In experiments on VB2 (P6/mmm) at ambient pressure, the volume is 7.93 Å³/atom (295 K, diffraction). At the PBEsol level, hexagonal vanadium diboride (at 15 GPa) shows a volume of 7 Å³/atom.
According to PBEsol, NiRu2Ga3 [P-3m1] has a volume of 13 Å³/atom.
According to r2SCAN, ScZrB2 [R3m] has a volume of 14 Å³/atom.
According to r²SCAN+rVV10, CaPt3P [P4/nmm] has a volume of 17 Å³/atom.